First-principles data

With r2SCAN meta-GGA, we obtain for LiBaBr3 (P21/m) a crystal density of 4.17 g/cc, an energy relative to competing phases of 41 meV/atom and a cohesive energy of 3.71 eV per atom. With r2SCAN meta-GGA, we obtain for KZn4SnAs2 (R-3m) an atomic volume of 22.8 Å³ per atom. Calculations on cubic HfNiGe (F-43m) ((001)-plane biaxial strain: -2.4%) with HSE03 yield a calculated bandgap energy of 0.53 eV. With MEAM (force field), we obtain for tetragonal Fe2CoNi (I4/mmm) (remark: doubtful: it relaxed to a cell whose proportions differ from the given one's by over 8%) a shear modulus (VRH average) of 53.93 GPa, a Young's modulus (Voigt–Reuss–Hill average) of 148.4 GPa, a C11 of 214.8 GPa, a C12 of 193.4 GPa, a C13 of 180.2 GPa and a C33 of 254.4 GPa. With r2SCAN meta-GGA, we obtain for rhombohedral V4C3 (R-3m) a crystal density of 5.86 g/cc, an energy relative to competing phases of 60 meV/atom, a cohesive energy of 6.51 eV per atom and a density of states at the Fermi level of 0.42 per eV per atom. Calculations on Cs2TlCrCl6 (Fm-3m) with DFT (PBE) yield a magnetic moment of 0.00 Bohr magnetons per atom. In the lab, CaNb2O6 (fersmite, Pbcn) shows a refractive index of 2.07 (at 589 nm, least principal value, natural mineral, about 6 wt% rare-earth oxides and 2 wt% TiO2). Calculations on trigonal CaNb2O6 (P-31m) with HSE06, of the electrons alone, at long wavelengths yield a linear birefringence of 0.373 and an index of refraction of 2.008. With r2SCAN meta-GGA, we obtain for PaTl3 (Pm-3m) a crystal density of 13.13 g/cc, an energy relative to competing phases of -1 meV/atom and a density of states at the Fermi level of 1.14 per eV per atom. Calculations on tetragonal RaHfS3 (I4/mcm) with r2SCAN meta-GGA (remark: without LO-TO splitting) yield a maximum zone-center phonon frequency (no LO-TO splitting) of 444 cm-1. With r2SCAN meta-GGA, we obtain for SrNi2P4 (Fddd) a highest Γ-point phonon frequency without LO–TO splitting of 447 cm-1, a frequency of the lowest-lying optical mode of 79 cm-1 and a Sr vibrational wavenumber (in phase with its own images) of 116 cm-1. Calculations on NaInTeSe (P63/mmc) with r2SCAN meta-GGA yield a ΔE_f of -0.82 eV per atom. With GLLB-SC, we obtain for wurtzite BP a directional harmonic mean hole mass ⟨1/m_h*⟩⁻¹ of 0.367 m0. With rev-vdW-DF2, we obtain for orthorhombic SnCl2F2 (Cmce) a ΔE_f of -1.79 eV per atom. Calculations on cubic NaNbN2 (Fd-3m) with r2SCAN+rVV10, averaged at 300 K yield a mean hole effective mass m_h* of 1.23 m0. Calculations on cubic MgTe3 (Im-3m) with r2SCAN meta-GGA yield a crystal density of 5.67 g/cc, an energy relative to competing phases of 139 meV/atom, a cohesive energy of 2.53 eV per atom and a density of states at the Fermi level of 0.29 per eV per atom. In the lab, unstrained SnO2 (P42/mnm) shows a volume of 11.91 Å³/atom (diffraction). Calculations on rutile SnO2 (P42/mnm) (-3% biaxial strain in the (001) plane) with DFT (PBE) yield an atomic volume of 12.1 Å³ per atom. With DFT (PBE), we obtain for tetragonal Rb2NaCoO4 (I-42m) a crystal density of 3.24 g/cc and a cohesive energy of 3.64 eV per atom. With r2SCAN+rVV10, we obtain for orthorhombic Zr3Co4Sn3 (Imm2) an atomic volume of 17.4 Å³ per atom. Experimentally, Fe3NiN (Pm-3m) has a saturation moment per atom of 1.43 μB (powder). Calculations on tetragonal Fe3NiN (P4/mmm) with DFT (PBE) yield a magnetic moment of 1.61 Bohr magnetons per atom. With DFT (PBE), we obtain for cubic Ag2LiScF6 (Fm-3m) (6 GPa) (remark: doubtful) a directional harmonic mean hole mass ⟨1/m_h*⟩⁻¹ of 2.637 m0. With DFT (PBE), we obtain for tetragonal UTa4Si3 (I4/mcm) an atomic volume of 16.7 Å³ per atom. In the lab, LiCoO2 (R-3m) shows a volume of 8.04 Å³/atom (298 K, diffraction). Calculations on layered LiCoO2 (R-3m) with PET-MAD-S 1.6+D3(BJ) (machine-learned potential) yield an atomic volume of 7.9 Å³ per atom. Calculations on the (101) surface of tetragonal CaCuN (P4_2/mmc) with r2SCAN+rVV10 yield a work function of 2.50 eV. Calculations on triclinic CaF2·3H2O (P1) with r2SCAN+D3 yield a calculated bandgap energy of 6.57 eV.